Ca₂Rh₂O₇ (Fd3̄m); r²SCAN; colour CIELAB (L*): 43; colour CIELAB (a*): 10; colour CIELAB (b*): -18; colour CIELAB (C*): 20
rhombohedral Sb2Te3 (R-3m); r²SCAN; bulk modulus: 18 GPa [measured: bulk modulus 40 GPa (equation of state with B' = 4.0)]